DFT results

ordered Zn₀.₂₅Cd₀.₂₅Hg₀.₅S (space group P4̄2m) / DFT (PBE) / isotropic shear modulus μ (Hill approximation) 19.45 GPa / polycrystalline Young's modulus (Hill) 52.29 GPa / max. Γ phonon freq. (computed cell) 280.2 cm-1 / energy of mixing ΔE_mix (reference states: CdHg₃S₄ and Zn₃CdS₄, both in space group P4̄3m) 6.414 meV/atom / Poisson's ratio (Voigt–Reuss–Hill average) 0.344
B2 TiRu / PET-OMAD-S (machine-learned potential) / cell volume per atom 14.1 A^3/atom [measured: volume = 14.47 Å³/atom (diffraction)]
Sc₂AlN₃ (space group P3̄m1), +3% equibiaxial strain in (101̄0), other strain components zero / DFT (PBEsol) / energy difference ΔE with respect to the unstrained lattice 29.50 meV/atom / average in-plane stress (σ_xx + σ_yy)/2 (tensile > 0) 14.65 GPa
Rb2NiBr6 (space group Fm-3m) / r²SCAN+rVV10 / D_calc 4.47 g cm⁻³ / signed distance to the hull of all other phases (positive above) 30 meV/atom / cohesive energy 2.84 eV per atom